Computed values

compound	space group	system	method	remark	result	measured
tetragonal NbCu	P4/mmm, No. 123	-	DFT (PBEsol)	-	lowest zone-center optical phonon frequency (negative if imaginary) 182.0 1/cm; mean coefficient of linear thermal expansion at room temperature 9.317 ×10⁻⁶ K⁻¹; average Grüneisen parameter at room temperature 1.846; constant-pressure heat capacity (Cp) at room temperature 49.12 J/(mol K); entropy at 298.15 K 66.68 J/(mol K)	-
GaCrWO6	P42nm	-	r²SCAN+U	-	heat capacity at 50 K and constant volume 16.2 J/(mol K); heat capacity at 100 K and constant volume 54.0 J/(mol K); heat capacity at 200 K and constant volume 123.3 J/(mol K); heat capacity at 298 K and constant volume 162.9 J/(mol K); heat capacity at 600 K and constant volume 204.3 J/(mol K); heat capacity at 1000 K and constant volume 216.9 J/(mol K)	-
tetragonal LaNiAuGe₂	I4̄m2, No. 119	-	r2SCAN meta-GGA	-	distance to the convex hull 101 meV per atom; cohesive energy per atom 4.58 eV atom⁻¹; DOS(EF) 0.43 per eV per atom; unrenormalized Sommerfeld coefficient γ0 5.05 mJ/(mol K²); crystal density 9.38 g/cm3; formation energy per atom including spin-orbit coupling -0.636 eV atom⁻¹	-
marcasite FeTe₂	-	at 3 GPa	DFT (PBEsol)	-	lowest zone-center optical phonon frequency (negative if imaginary) 116.0 1/cm; mean coefficient of linear thermal expansion at room temperature 7.909 ×10⁻⁶ K⁻¹; average Grüneisen parameter at room temperature 1.530; constant-pressure heat capacity (Cp) at room temperature 70.53 J/(mol K); entropy at 298.15 K 90.99 J/(mol K)	FeTe2 (Pnnm) at ambient pressure: heat capacity = 73.65 J/(mol K) (298.15 K, calorimetry), standard entropy = 100.3 J/(mol K) (298 K)
orthorhombic BaEuAu₂	Pmn2₁, No. 31	-	r2SCAN meta-GGA	-	distance to the convex hull 14 meV per atom; cohesive energy per atom 3.58 eV atom⁻¹; DOS(EF) 0.66 per eV per atom; unrenormalized Sommerfeld coefficient γ0 6.24 mJ/(mol K²); crystal density 9.40 g/cm3; formation energy per atom including spin-orbit coupling -0.815 eV atom⁻¹	-
rhombohedral Zn₅Se₄S	R3m, No. 160	-	r2SCAN meta-GGA	-	vibrational entropy S_vib at T = 50 K 43 J/(mol K); vibrational entropy S_vib at T = 100 K 123 J/(mol K); vibrational entropy S_vib at T = 200 K 256 J/(mol K); vibrational entropy S_vib at T = 298 K 347 J/(mol K); vibrational entropy S_vib at T = 600 K 516 J/(mol K); vibrational entropy S_vib at T = 1000 K 642 J/(mol K)	-
hexagonal La₃RhIn₅	P6̄2m, No. 189	-	r2SCAN meta-GGA	-	distance to the convex hull 0.0 meV per atom; cohesive energy per atom 3.98 eV atom⁻¹; DOS(EF) 0.47 per eV per atom; unrenormalized Sommerfeld coefficient γ0 9.90 mJ/(mol K²); crystal density 7.53 g/cm3	-
Ni₂Al₃ with 1 of 8 Ni atoms replaced by Au and 5 of 12 Al atoms by Zn	-	-	r2SCAN meta-GGA	it fails the test of stability	(V_compound − V_elements)/V_elements 1.31 %; heat of formation -0.407 eV/atom; energy relative to competing phases 0.10 eV/atom	-
monoclinic BiP₂O₇	P2₁/c, No. 14	-	r2SCAN meta-GGA	-	distance to the convex hull 116 meV per atom; cohesive energy per atom 4.83 eV atom⁻¹; DOS(EF) 0.20 per eV per atom; unrenormalized Sommerfeld coefficient γ0 4.6 mJ/(mol K²); crystal density 4.31 g/cm3; formation energy per atom including spin-orbit coupling -1.875 eV atom⁻¹	-
orthorhombic LuNi	Pnma, No. 62	-	PBEsol+DMFT	-	electronic specific heat coefficient 3.286 mJ/(mol K²)	-
beta-MoGe₂	I4/mmm, No. 139	+4.5% shear strain between [001] and [100]	PBEsol+DMFT	-	electronic specific heat coefficient 1.395 mJ/(mol K²)	-
monoclinic Ta₂IrSe₆	C2/m, No. 12	-	r²SCAN+rVV10	-	distance to the convex hull 76 meV per atom; cohesive energy per atom 5.23 eV atom⁻¹; DOS(EF) 0.17 per eV per atom; unrenormalized Sommerfeld coefficient γ0 3.60 mJ/(mol K²); crystal density 8.49 g/cm3; formation energy per atom including spin-orbit coupling -0.729 eV atom⁻¹	-
Mg(BF4)2	C2/m	-	r²SCAN+rVV10	-	vibrational entropy S_vib at T = 50 K 21 J/(mol K); vibrational entropy S_vib at T = 100 K 65 J/(mol K); vibrational entropy S_vib at T = 200 K 146 J/(mol K); vibrational entropy S_vib at T = 298 K 212 J/(mol K); vibrational entropy S_vib at T = 600 K 363 J/(mol K); vibrational entropy S_vib at T = 1000 K 491 J/(mol K)	-
TbTiSi	P4/nmm	-	PBEsol+DMFT	-	electronic specific heat coefficient 10.182 mJ/(mol K²)	-
tetragonal Ti₄CrPd₃	P4/mmm, No. 123	-	r2SCAN meta-GGA	-	distance to the convex hull 41 meV per atom; cohesive energy per atom 4.72 eV atom⁻¹; DOS(EF) 0.68 per eV per atom; unrenormalized Sommerfeld coefficient γ0 12.88 mJ/(mol K²); crystal density 7.65 g/cm3	-
Sr3Ru4Sn4	I-43m	-	r2SCAN meta-GGA	-	distance to the convex hull 83 meV per atom; cohesive energy per atom 4.34 eV atom⁻¹; DOS(EF) 0.67 per eV per atom; unrenormalized Sommerfeld coefficient γ0 17.5 mJ/(mol K²); crystal density 7.09 g/cm3; formation energy per atom including spin-orbit coupling -0.376 eV atom⁻¹	-